DFT results

K2CoP2 [Cmcm], j: 0.44, double counting: fixed, kelvin: 600 / PBEsol+DMFT at 600 K with J = 0.44 eV and a fixed double counting, paramagnetic / gap in the paramagnetic DMFT spectral function 0.0 eV / DFT+DMFT mass enhancement factor 3.4 / DMFT Sommerfeld coefficient per mole of formula units 51.0 mJ/(mol K²) / max. long-lived local moment mz (DMFT, PM phase) 0.7 μB / largest equal-time local moment ⟨m_z²⟩^(1/2) from dynamical mean-field theory (DMFT) 1.36 μB
manganese thiogallate, ultrathin sheet / PBE / a 3.732 Å / distance between the outermost atomic planes 9.200 Å
zinc-blende GaAs [F-43m], -4.5% biaxial strain in the (001) plane / Tersoff (force field) / V/N 21.3 Å³/atom [lab value: unstrained GaAs (F-43m): volume = 22.59 Å³/atom (diffraction)]
TaMo [P4/nmm], m/n superlattice, m = 2, n = 2 / PBEsol / density of electronic states g(E) within roughly 0.4 eV on either side of the Fermi level 0.623 states/eV per atom / Drude plasma energy ħω_p averaged over directions 7.630 eV / intraband plasma energy for polarisation parallel to the basal plane 7.776 eV / bare c-axis plasma frequency ωp,c 7.330 eV / product of resistivity and electron mean free path, averaged over directions 7.118 10⁻¹⁶ Ω m² / ρλ perpendicular to the c-axis 6.816 10⁻¹⁶ Ω m²
LuSI [Pmmn] / rev-vdW-DF2 / crystallographic density Dx 5.75 g/cc / decomposition energy ΔEd (compound minus competing phases) -15 meV/atom [lab value: LuSI (hexagonal): density = 5.7 g/cm³ (X-ray density)]
ordered Ta0.5Nb0.5 [P4/nmm], constrained to the TaMo lattice / PBE / density of electronic states g(E) within roughly 0.2 eV on either side of the Fermi level 1.223 states/eV per atom / mean Fermi velocity ⟨vF⟩ 5.497 10⁵ m/s
NaSbTeO6 [P312], temperature: 300 / PBEsol / largest eigenvalue of the κl tensor at room temperature (Peierls–Boltzmann equation, DFT-PBEsol) 13.37 W/m-K / lattice thermal conductivity along the least conductive direction at room temperature (BTE, PBEsol) 1.52 W/m-K / ratio of highest to lowest directional lattice thermal conductivity at room temperature from the Boltzmann transport equation with PBEsol 8.81 / directionally averaged isotopically pure lattice thermal conductivity κ_lat at room temperature from the Boltzmann transport equation with the PBEsol functional 9.53 W/m-K / mean relative phonon linewidth at room temperature (BTE, PBEsol) 1.7 % / κC/(κP + κC) at room temperature (PBEsol phonon BTE) 2 %
calcium cyanamide [R-3m] / the Bethe-Salpeter equation (on r²SCAN's bands) / S1 exciton binding energy (BSE) 1.541 eV / first bright exciton energy above S1 201 meV / total oscillator strength per unit volume of the lowest-energy bright exciton 0.24 per nm³ / oscillator strength of the first bright exciton along its strongest polarization direction 0.4 per nm³ / exciton singlet–triplet splitting 565.7 meV
PbTiBr6 [R3], ultrathin sheet, 2L / LDA / cleavage energy Ecl 0.19 J/m^2
ordered In0.25Ga0.25Al0.5N [P-42m] / LDA / electron effective mass 0.22 m_0
LiMgSn4 [Pmmm] / r²SCAN / crystallographic density Dx 5.78 g/cc / cohesion energy 2.74 eV per atom / electronic DOS g(EF) 0.443 per eV per atom
Ba3SiO [Pnma] / HSE06 / computed energy gap 0.66 eV [lab value: band gap = 0.62 eV (orthorhombic inverse perovskite, ceramic, 300 K, diffuse reflectance)]
MgNbB4 [P6/mmm] / r²SCAN / V/N 9.4 Å³/atom
LiInH4 [I41/a] / r²SCAN+rVV10 / magnetic moment 0.00 μB/atom
FeAl3O6 [R3] / r²SCAN / V/N 8.9 Å³/atom
BeAl2C2 [P63/mmc] / r²SCAN / magnetic moment 0.00 μB/atom
V2MoO8(010) slab [Pmn21] / r²SCAN+rVV10 / surface semi-local DFT ionization potential (IP) 8.44 eV / surface semilocal EA 6.85 eV
Sr2PtH4 [I4/mmm] / r²SCAN with spin-orbit coupling / VBM spin splitting (r2SCAN) 0.000 meV / Rashba parameter at the VBM (r2SCAN) 0.00 eV Å / r2SCAN spin splitting at the conduction band minimum 0.000 meV / αR (CBM, r2SCAN) 0.00 eV Å / ΔE_valley (VBM, r2SCAN) 0.000 meV
Rb9Mn2Te4Cl5 [I4/mmm] / r²SCAN+rVV10 / heat of formation -1.64 eV per atom
Ti2CN [R-3m] / PW91 / density of electronic states g(E) within roughly 0.2 eV on either side of the Fermi level 0.323 states/eV per atom / mean Fermi velocity ⟨vF⟩ 6.145 10⁵ m/s
NbRuRhGa [P4mm] / PET-OMat-S (machine-learned potential) / frequency of the lowest Γ-point optical mode (negative values denote imaginary frequencies) 111.1 cm^-1
CsCl-type ammonium chloride [P-43m] / r²SCAN+rVV10 / magnetic moment 0.00 μB/atom
PbTiMoO6 [P312] / r²SCAN / heat of formation -2.35 eV per atom
Ba2ThSnO6 [R-3], no spin / r²SCAN / crystallographic density Dx 7.38 g/cc / cohesion energy 6.09 eV per atom